Q: What does PBEsol give for trigonal Ti<sub>5</sub>VAl<sub>2</sub>C<sub>4</sub> (space group #156)?
A: The frequency of the lowest Γ-point optical mode (negative values denote imaginary frequencies) is 78.76 1/cm, the 300 K lattice-scattering resistivity in the basal plane is 24.41 μΩ·cm, the e-ph resistivity at 300 K (I ∥ c) is 101.4 μΩ·cm, the electron-phonon interaction constant lambda is 0.273 and the electron mean free path (EMFP) at 300 K is 8.893 nm.

Q: What does HSE06 give for SrMgCu2Ga2 (space group P-3m1)?
A: The frequency of the lowest Γ-point optical mode (negative values denote imaginary frequencies) is 84.62 1/cm.

Q: What does PBEsol give for smithsonite (ZnCO<sub>3</sub>) (biaxially strained by -2% in the (11-20) plane)?
A: The frequency of the lowest Γ-point optical mode (negative values denote imaginary frequencies) is 140.1 1/cm, the mean phonon thermal conductivity κ<sub>ph</sub> at a temperature of 300 K is 5.820 W/(m K), the lattice thermal conductivity perpendicular to the c axis at 300 K is 5.800 W/(m K), the κ<sub>L</sub> along the c axis at 300 K is 5.860 W/(m K) and the mean phonon thermal conductivity κ<sub>ph</sub> at 300 K, excluding phonon-isotope scattering is 5.913 W/(m K).
When ZnCO3 (R-3c) is measured, the thermal conductivity is 3.31 W/(m K) (polycrystal, 99% dense, 308 K, measured on a machined disk). When unstrained ZnCO3 (R-3c) is measured, the thermal conductivity is 3.43 W/(m K) (polycrystal, 97% dense, 308 K, steady state). When unstrained ZnCO3 (smithsonite, R-3c) is measured, the thermal conductivity is 2.56 W/(m K) (298 K).

Task: estimate the PBEsol result for hexagonal SrMg<sub>3</sub>Ag<sub>2</sub> (space group #191).
Answer: frequency of the lowest Γ-point optical mode (negative values denote imaginary frequencies) 64.57 1/cm, 300 K lattice-scattering resistivity in the basal plane 13.65 μΩ·cm, e-ph resistivity at 300 K (I ∥ c) 7.444 μΩ·cm, electron-phonon interaction constant lambda 0.351 and electron mean free path (EMFP) at 300 K 11.69 nm

Task: estimate the LDA result for rhombohedral K<sub>3</sub>Cu<sub>3</sub>Sb<sub>2</sub> (space group #166).
Answer: frequency of the lowest Γ-point optical mode (negative values denote imaginary frequencies) -30.98 1/cm

Q: What does PBEsol give for cubic BaPt<sub>4</sub>Cd (space group #216) (biaxially strained by +1% in the (001) plane)?
A: The frequency of the lowest Γ-point optical mode (negative values denote imaginary frequencies) is 60.12 1/cm.

Task: estimate the rVV10 result for 1T-SiTe2 (space group P-3m1).
Answer: frequency of the lowest Γ-point optical mode (negative values denote imaginary frequencies) 77.14 1/cm

Task: estimate the r2SCAN result for monoclinic Cs<sub>2</sub>AuAlH<sub>6</sub> (space group #8).
Answer: frequency of the lowest Γ-point optical mode (negative values denote imaginary frequencies) 34.47 1/cm, mean high-frequency relative permittivity 2.933 and long-wavelength index of refraction (isotropic average) 1.713

Q: What does PET-OMat-S (machine-learned potential) give for K2MnCl4Br2 (space group I4/mmm)?
A: The frequency of the lowest Γ-point optical mode (negative values denote imaginary frequencies) is -26.89 1/cm.

Task: estimate the r2SCAN result for tetragonal CaIrMnSi<sub>2</sub> (space group #119).
Answer: frequency of the lowest Γ-point optical mode (negative values denote imaginary frequencies) 161.8 1/cm

Task: estimate the SevenNet-l3i5 (machine-learned potential) result for FeBi2F8 (space group C2/m).
Answer: frequency of the lowest Γ-point optical mode (negative values denote imaginary frequencies) 66.38 1/cm

Q: What does PBEsol give for KBiSe2 (space group R3m) (at 1.5 GPa)?
A: The frequency of the lowest Γ-point optical mode (negative values denote imaginary frequencies) is 73.37 1/cm, the mean high-frequency relative permittivity is 9.341 and the long-wavelength index of refraction (isotropic average) is 3.056.

Q: What does HSEsol give for tetragonal Sc<sub>3</sub>RuAg<sub>2</sub> (space group #123) (uniaxial strain ∥ [001]: +2%, transverse dimensions constant)?
A: The frequency of the lowest Γ-point optical mode (negative values denote imaginary frequencies) is 76.82 1/cm.

Q: What does MACE-MPA-0 (machine-learned potential) give for Ga6N3P2As (space group Pmm2)?
A: The frequency of the lowest Γ-point optical mode (negative values denote imaginary frequencies) is 52.47 1/cm.

Task: estimate the HSE06 result for tetragonal Cs<sub>2</sub>AlH<sub>5</sub> (space group #123).
Answer: frequency of the lowest Γ-point optical mode (negative values denote imaginary frequencies) 54.31 1/cm

Q: What does r2SCAN give for NiAs-type IrSn?
A: The frequency of the lowest Γ-point optical mode (negative values denote imaginary frequencies) is 102.2 1/cm.

Q: What does PBEsol give for orthorhombic ScIrGa<sub>2</sub> (space group #63) (-1.5% axial strain in the [010] direction)?
A: The frequency of the lowest Γ-point optical mode (negative values denote imaginary frequencies) is 70.00 1/cm.

Q: What does r2SCAN give for Sc2ZrIn (space group P4/mmm) (-2% biaxial strain in the (001) plane)?
A: The frequency of the lowest Γ-point optical mode (negative values denote imaginary frequencies) is 107.5 1/cm.

Q: What does PBEsol give for tetragonal Rh<sub>3</sub>Pt<sub>3</sub>Au<sub>2</sub>Zn<sub>4</sub> (space group #139) (-0.8% axial strain in the [001] direction)?
A: The frequency of the lowest Γ-point optical mode (negative values denote imaginary frequencies) is 72.52 1/cm.

Task: estimate the LDA result for CdSc2SeTe3 (space group P1).
Answer: frequency of the lowest Γ-point optical mode (negative values denote imaginary frequencies) 38.09 1/cm

Task: estimate the r2SCAN result for tetragonal Sr<sub>4</sub>SbTe<sub>2</sub>Cl (space group #139) (biaxially strained by +2.4% in the (100) plane).
Answer: frequency of the lowest Γ-point optical mode (negative values denote imaginary frequencies) -31.07 1/cm, mean high-frequency relative permittivity 5.334 and long-wavelength index of refraction (isotropic average) 2.310

Task: estimate the SevenNet-l3i5 (machine-learned potential) result for tetragonal SrMgZnN<sub>2</sub> (space group #107).
Answer: frequency of the lowest Γ-point optical mode (negative values denote imaginary frequencies) -166.0 1/cm

Q: What does PBEsol give for trigonal ordered Mg<sub>0.5</sub>Zn<sub>0.5</sub>O (space group #164) (under an applied pressure of 10 GPa)?
A: The frequency of the lowest Γ-point optical mode (negative values denote imaginary frequencies) is 91.46 1/cm, the mean phonon thermal conductivity κ<sub>ph</sub> at a temperature of 300 K is 10.14 W/(m K), the lattice thermal conductivity perpendicular to the c axis at 300 K is 11.55 W/(m K), the κ<sub>L</sub> along the c axis at 300 K is 7.313 W/(m K) and the mean phonon thermal conductivity κ<sub>ph</sub> at 300 K, excluding phonon-isotope scattering is 10.43 W/(m K).

Q: What does PBEsol give for Nb2Ru4Mo3 (space group P-3m1)?
A: The frequency of the lowest Γ-point optical mode (negative values denote imaginary frequencies) is 73.89 1/cm.

Q: What does r2SCAN give for monoclinic ordered ZnGeP<sub>1.5</sub>Sb<sub>0.5</sub> (space group #5) (-3.6% axial strain in the [010] direction)?
A: The frequency of the lowest Γ-point optical mode (negative values denote imaginary frequencies) is 81.68 1/cm.

Task: estimate the GFN1-xTB (tight binding) result for tetragonal ordered AlP<sub>0.75</sub>As<sub>0.25</sub> (space group #115) (biaxially strained by +2% in the (001) plane).
Answer: frequency of the lowest Γ-point optical mode (negative values denote imaginary frequencies) 79.32 1/cm

Task: estimate the PBEsol result for BaCdO2 (space group P3121).
Answer: frequency of the lowest Γ-point optical mode (negative values denote imaginary frequencies) 23.57 1/cm, mean high-frequency relative permittivity 4.552 and long-wavelength index of refraction (isotropic average) 2.134